{"formula": "CsCdHfF7", "sg": "Cmcm", "xc": "r²SCAN", "mean atomic volume [Å^3/atom]": 16.6}
{"formula": "Mo2O5", "sg": "Pc", "xc": "r2SCAN+U", "mean atomic volume [Å^3/atom]": 17.6}
{"formula": "CrNiRuGa", "sg": "#216", "xc": "r²SCAN", "mean atomic volume [Å^3/atom]": 12.7}
{"formula": "magnesium telluride", "sg": "#63", "xc": "r2SCAN+rVV10", "mean atomic volume [Å^3/atom]": 36.8, "measured": "MgTe (P63mc): volume 32.42 Å³/atom (diffraction)"}
{"formula": "Cu2Sn3Cl8", "sg": "#12", "xc": "r2SCAN+rVV10", "mean atomic volume [Å^3/atom]": 25.9}
{"formula": "Fe6GaGe", "sg": "#123", "case": "under biaxial strain of -1.5% in the (001) plane", "xc": "SevenNet-0 (machine-learned potential)", "mean atomic volume [Å^3/atom]": 12.0}
{"formula": "Eu3VO5(OH)3", "sg": "#11", "xc": "r²SCAN", "mean atomic volume [Å^3/atom]": 11.6}
{"formula": "NbNiB3", "sg": "Cmcm", "xc": "r²SCAN", "mean atomic volume [Å^3/atom]": 8.8}
{"formula": "Hf2InO", "sg": "P63/mmc", "xc": "r²SCAN", "mean atomic volume [Å^3/atom]": 16.5}
{"formula": "CeCu2Si2", "sg": "#139", "xc": "GGA-PBEsol", "mean atomic volume [Å^3/atom]": 15.8, "measured": "volume 16.59 Å³/atom (198 K, diffraction)"}
{"formula": "Ga5N2As3", "sg": "#160", "case": "at a pressure of 3 GPa", "xc": "r2SCAN+SOC", "mean atomic volume [Å^3/atom]": 17.4}
{"formula": "TiAgB", "sg": "#63", "xc": "HSE", "mean atomic volume [Å^3/atom]": 12.6}
{"formula": "InGa3As4", "sg": "Pmm2", "xc": "HSE", "mean atomic volume [Å^3/atom]": 24.2}
{"formula": "LaCuO2", "sg": "#194", "xc": "HSE", "mean atomic volume [Å^3/atom]": 18.0, "measured": "LaCuO2 (R-3m): volume 18.10 Å³/atom (diffraction)"}
{"formula": "ScVxAs1−xO4 (x = 0.75)", "sg": "#141", "case": "substitutionally disordered alloy", "xc": "r²SCAN", "mean atomic volume [Å^3/atom]": 11.7}
{"formula": "Pb5Hf3Ti2O15", "sg": "#160", "case": "at a pressure of 5 GPa", "xc": "SevenNet-0+D3(BJ) (machine-learned potential)", "mean atomic volume [Å^3/atom]": 13.1}
{"formula": "TiNi12Al3", "sg": "#123", "xc": "r²SCAN", "mean atomic volume [Å^3/atom]": 11.1}
{"formula": "L12 PtCu3", "xc": "BLYP", "mean atomic volume [Å^3/atom]": 13.8}
{"formula": "Ti6C2O", "sg": "#136", "xc": "r²SCAN", "mean atomic volume [Å^3/atom]": 12.8}
{"formula": "Na3TaSe3S", "sg": "#8", "xc": "N12", "mean atomic volume [Å^3/atom]": 30.8}
{"formula": "elemental rubidium", "sg": "#229", "xc": "vdW-DF-cx", "mean atomic volume [Å^3/atom]": 89.0, "measured": "volume 88.56 Å³/atom (90 K, diffraction)"}
{"formula": "KS8", "sg": "I-4m2", "xc": "r²SCAN", "mean atomic volume [Å^3/atom]": 29.5}
{"formula": "Mg2PbSiSb4", "sg": "#82", "case": "under biaxial strain of +0.8% in the (001) plane", "xc": "HSE12", "mean atomic volume [Å^3/atom]": 33.0}
{"formula": "Ba(O2)5", "sg": "P4/mmm", "xc": "r2SCAN+rVV10", "mean atomic volume [Å^3/atom]": 17.6}
{"formula": "Mg2RhAuSb2", "sg": "#122", "xc": "r2SCAN+rVV10", "mean atomic volume [Å^3/atom]": 20.9}
{"formula": "ordered Hf1.5Zr0.5N", "sg": "#164", "xc": "r²SCAN", "mean atomic volume [Å^3/atom]": 15.7}
{"formula": "Ba2PbWO6", "sg": "#225", "xc": "r²SCAN", "mean atomic volume [Å^3/atom]": 16.4}
{"formula": "In3N2As", "sg": "#156", "xc": "MACE-MPA-0 (machine-learned potential)", "mean atomic volume [Å^3/atom]": 20.0}
{"formula": "sigma-phase Ta2Al", "case": "under biaxial strain of -2.4% in the (001) plane", "xc": "SevenNet-0 (machine-learned potential)", "mean atomic volume [Å^3/atom]": 16.9}
{"formula": "Ba2NiAuN", "sg": "#123", "xc": "r²SCAN", "mean atomic volume [Å^3/atom]": 23.6}
{"formula": "YPt2Ag", "sg": "#139", "xc": "r²SCAN", "mean atomic volume [Å^3/atom]": 18.1}
{"formula": "Rb2La2US6", "sg": "#12", "xc": "r2SCAN+rVV10", "mean atomic volume [Å^3/atom]": 32.1}